Calculated properties

GGA-PBEsol run on Zn4Te3Se in P-43m finished: mean coefficient of linear thermal expansion at T = 300 K = 8.177 ppm/K, Gruneisen gamma at 300 K = 0.874, Cp(300 K) = 192.88 J/(mol K), S(298.15 K) = 319.04 J/(mol K), linear birefringence (e-ray index minus o-ray index) = 0.000
PET-OMAD-S (machine-learned potential) run on rock-salt RbH in Fm-3m (remark: doubtful) finished: mean coefficient of linear thermal expansion at T = 300 K = 31.42 ppm/K, Gruneisen gamma at 300 K = 1.056, Cp(300 K) = 39.92 J/(mol K), S(298.15 K) = 64.90 J/(mol K)
PET-OMat, by thermodynamic integration run on MnRhSi in Pnma finished: melting point predicted by a universal machine-learning interatomic potential = 1375 K, uMLIP-predicted latent heat of melting = 57.9 kJ/mol, relative volume change upon melting from a universal machine-learning interatomic potential = -0.7 %
PBEsol, quasi-harmonic to first order, at constant pressure run on ZrOsP in P-62m finished: molar heat capacity Cp at 300 K using the PBEsol functional = 70.5 J/(mol K)
r2SCAN+rVV10, quasi-harmonic to first order, at constant pressure run on LiVF3 in R32 finished: r2SCAN isobaric heat capacity at 300 K = 106.5 J/(mol K)
PBEsol, quasi-harmonic to first order, at constant pressure, with the electrons' part, if any run on ThIr2Si2 in I4/mmm finished: molar heat capacity Cp at 300 K using the PBEsol functional = 115.0 J/(mol K)
PET-OMAD-S (machine-learned potential) run on CsCl-type IrAl finished: mean coefficient of linear thermal expansion at T = 300 K = 8.390 ppm/K, Gruneisen gamma at 300 K = 2.061, Cp(300 K) = 45.30 J/(mol K), S(298.15 K) = 54.88 J/(mol K)
PBEsol, harmonic run on CsOH·2H2O in P4mm finished: upper bound over lower bound of the lowest phononic bandgap from DFT-PBEsol (taken as 1 without a gap) = 1.2, PBEsol zero-point energy = 187.9 meV/atom, phonon entropy at 298 K calculated with the PBEsol functional = 161.1 J/(mol K), constant-volume heat capacity at 298 K (PBEsol, harmonic approximation) = 117.9 J/(mol K)
PET-OMAD-S (machine-learned potential) run on marcasite-type FeSe2 finished: frequency of the lowest Γ-point optical mode (negative values denote imaginary frequencies) = 140.6 cm-1, mean coefficient of linear thermal expansion at T = 300 K = 9.122 ppm/K, Gruneisen gamma at 300 K = 1.454, Cp(300 K) = 69.03 J/(mol K), S(298.15 K) = 80.10 J/(mol K) [lab value: heat capacity 72.9 J/(mol K) (298 K), standard entropy 86.82 J/(mol K) (298 K)]
PBEsol, harmonic, at constant volume run on LaRuSi3 in I4mm finished: constant-volume heat capacity at 298 K (PBEsol, harmonic approximation) = 112.0 J/(mol K)
PBEsol, harmonic run on KAgBi2S4 in R-3m finished: phonon entropy at 298 K calculated with the PBEsol functional = 319.2 J/(mol K), PBEsol-calculated frequency of the lowest-lying cell-doubling phonon (negative for an unstable mode) = 17 cm-1, PBEsol wavenumber of the highest mode at q = 0 with no LO-TO correction = 256 cm-1, average phonon frequency (PBEsol) = 134 cm-1, PBEsol zero-point energy = 24.9 meV/atom, upper bound over lower bound of the lowest phononic bandgap from DFT-PBEsol (taken as 1 without a gap) = 1
PBEsol, harmonic run on Mn2NH in P4/mmm finished: upper bound over lower bound of the lowest phononic bandgap from DFT-PBEsol (taken as 1 without a gap) = 1.3, PBEsol zero-point energy = 80.5 meV/atom, phonon entropy at 298 K calculated with the PBEsol functional = 67.2 J/(mol K), constant-volume heat capacity at 298 K (PBEsol, harmonic approximation) = 68.8 J/(mol K)
PBEsol with the coupling to phonons, with spin-orbit coupling run on C15 LaPt2 finished: Sommerfeld constant γ calculated with spin-orbit interaction = 3.07 mJ/(mol K²) [lab value: Sommerfeld coefficient 1.17 mJ/(mol K²) (low-temperature heat capacity)]
GGA-PBEsol run on diamond-cubic Ge in Fd-3m finished: mean coefficient of linear thermal expansion at T = 300 K = 6.206 ppm/K, Gruneisen gamma at 300 K = 0.750, Cp(300 K) = 23.24 J/(mol K), S(298.15 K) = 32.38 J/(mol K) [lab value: linear thermal expansion coefficient 5.8 10⁻⁶/K (300 K), Grüneisen parameter 0.72 (at normal volume (V/V0 = 1)), heat capacity 24 J/(mol K) (diamond cubic), standard entropy 7.432 cal/(mol K) (diamond cubic, 298.15 K)]
a learned potential, quasi-harmonic to first order, at constant pressure, on a structure that the potential relaxed and DFT didn't run on Cd3AsI3 in Pmm2 finished: MLIP-predicted specific heat at constant pressure at 300 K = 171.5 J/(mol K)
PET-MAD, quasi-harmonic to first order, at constant pressure, on a structure that the potential relaxed and DFT didn't run on BaHfB2O6 in R-3 finished: MLIP-predicted specific heat at constant pressure at 300 K = 168 J/(mol K)
GGA-PBEsol run on rock-salt RbBr finished: mean coefficient of linear thermal expansion at T = 300 K = 39.38 ppm/K, Gruneisen gamma at 300 K = 1.607, Cp(300 K) = 52.22 J/(mol K), S(298.15 K) = 108.18 J/(mol K) [lab value: linear thermal expansion coefficient 36.9 10⁻⁶/K (NaCl structure, 300 K, X-ray), Grüneisen parameter 1.37 (298.15 K, thermodynamic), heat capacity 52.8 J/(mol K) (fcc, 298 K), standard entropy 110 J/(mol K) (298.15 K, evaluated compilation)]
PET-OMAD-S (machine-learned potential) run on antifluorite Li2S in Fm-3m finished: mean coefficient of linear thermal expansion at T = 300 K = 25.38 ppm/K, Gruneisen gamma at 300 K = 1.297, Cp(300 K) = 64.50 J/(mol K), S(298.15 K) = 59.94 J/(mol K) [lab value: standard entropy 61 J/(mol K) (298 K)]
PET-OMAD-S (machine-learned potential) run on rock-salt AgBr in Fm-3m, at 2 GPa finished: mean coefficient of linear thermal expansion at T = 300 K = 21.38 ppm/K, Gruneisen gamma at 300 K = 2.118, Cp(300 K) = 51.08 J/(mol K), S(298.15 K) = 101.90 J/(mol K) [lab value: AgBr (Fm-3m) at ambient pressure: linear thermal expansion coefficient 34.3 10⁻⁶/K (300 K), Grüneisen parameter 2.1 (from thermal expansion, compressibility and heat capacity), heat capacity 50.6 J/(mol K); AgBr (cubic, Fm-3m) at ambient pressure: standard entropy 107 J/(mol K) (298 K)]
PBEsol, harmonic, at constant volume run on CsAc2CuSeS3 in Cmcm, element: Cu finished: constant-volume heat capacity at 298 K (PBEsol, harmonic approximation) = 190.4 J/(mol K)
PET-OMAD-S (machine-learned potential) run on AlNbO4 in C2/c finished: frequency of the lowest Γ-point optical mode (negative values denote imaginary frequencies) = 169.4 cm-1, mean coefficient of linear thermal expansion at T = 300 K = 8.733 ppm/K, Gruneisen gamma at 300 K = 1.811, Cp(300 K) = 106.74 J/(mol K), S(298.15 K) = 85.80 J/(mol K) [lab value: AlNbO4 (C2/m): heat capacity 98.88 J/(mol K) (polycrystal, 273 K, DSC)]
PBEsol, harmonic run on Pb2ZnTeO6 in R3, element: Te finished: upper bound over lower bound of the lowest phononic bandgap from DFT-PBEsol (taken as 1 without a gap) = 1.03, PBEsol zero-point energy = 50.3 meV/atom, phonon entropy at 298 K calculated with the PBEsol functional = 284 J/(mol K), constant-volume heat capacity at 298 K (PBEsol, harmonic approximation) = 209 J/(mol K), Te-projected mean phonon frequency from PBEsol = 241 cm-1
PBEsol+DMFT at 600 K run on 4H-BaRhO3 in P63/mmc, double counting: following, kelvin: 600 finished: spectral weight on magnetic ions normalised to the total at the poorer edge of the DMFT energy gap, assigned 0 if there is no gap or a broad band sets it = 0.0 %, electronic heat capacity coefficient by DMFT = 22.0 mJ/(mol K²)
a learned potential, harmonic, at constant volume, on a structure that the potential relaxed and DFT didn't run on SeO2 in Cmce finished: harmonic heat capacity at 298 K by a learned potential = 55.5 J/(mol K) [lab value: SeO2 (tetragonal, P42/mbc): heat capacity 58.1 J/(mol K) (298.15 K)]
GGA-PBEsol run on hexagonal diamond Si finished: frequency of the lowest Γ-point optical mode (negative values denote imaginary frequencies) = 93.56 cm-1, mean coefficient of linear thermal expansion at T = 300 K = 1.948 ppm/K, linear thermal expansion coefficient perpendicular to the c axis at 300 K = 1.823 ppm/K, c-axis coefficient of thermal expansion (CTE) at 300 K = 2.197 ppm/K, Gruneisen gamma at 300 K = 0.331, Cp(300 K) = 20.01 J/(mol K) [lab value: Si (cubic, Fd-3m): heat capacity 20 J/(mol K) (single crystal); Si (diamond cubic, Fd-3m): linear thermal expansion coefficient 2.5 10⁻⁶/K (298 K); Si (diamond, Fd-3m): linear thermal expansion coefficient 2.49 10⁻⁶/K, Grüneisen parameter 0.44; Si (phase not stated): linear thermal expansion coefficient 2.6 10⁻⁶/K (substrate, simulation input)]
GGA-PBEsol run on CdZnSSe in P3m1 finished: S(298.15 K) = 146.00 J/(mol K)
PET-OMAD-S (machine-learned potential) run on RbLaS2 in R-3m finished: S(298.15 K) = 161.76 J/(mol K)
GGA-PBEsol run on L12 PtAu3 finished: mean coefficient of linear thermal expansion at T = 300 K = 12.06 ppm/K, Gruneisen gamma at 300 K = 2.904, Cp(300 K) = 102.00 J/(mol K), S(298.15 K) = 181.00 J/(mol K)
GGA-PBEsol run on ordered Mg0.5Hg0.5 in Pm-3m finished: mean coefficient of linear thermal expansion at T = 300 K = 25.34 ppm/K, Gruneisen gamma at 300 K = 2.148, Cp(300 K) = 25.51 J/(mol K), S(298.15 K) = 45.49 J/(mol K)
GGA-PBEsol run on Mg4AgAu3 in Im-3m finished: mean coefficient of linear thermal expansion at T = 300 K = 19.29 ppm/K, Gruneisen gamma at 300 K = 2.256, Cp(300 K) = 197.84 J/(mol K), S(298.15 K) = 315.36 J/(mol K)
PET-OMAD-S (machine-learned potential) run on SrCu2Si2 in I4/mmm finished: frequency of the lowest Γ-point optical mode (negative values denote imaginary frequencies) = 92.44 cm-1, mean coefficient of linear thermal expansion at T = 300 K = 15.52 ppm/K, Gruneisen gamma at 300 K = 1.764, Cp(300 K) = 117.65 J/(mol K), S(298.15 K) = 153.15 J/(mol K)
PBEsol, harmonic run on CsSnIBr2 in P4/mbm, element: Cs finished: upper bound over lower bound of the lowest phononic bandgap from DFT-PBEsol (taken as 1 without a gap) = 1, PBEsol zero-point energy = 11.5 meV/atom, phonon entropy at 298 K calculated with the PBEsol functional = 295.5 J/(mol K), constant-volume heat capacity at 298 K (PBEsol, harmonic approximation) = 123.5 J/(mol K), Cs-projected mean phonon frequency from PBEsol = 37 cm-1, DFT-PBEsol per-axis ⟨u²⟩^(1/2) of Cs at T = 298 K = 0.251 Å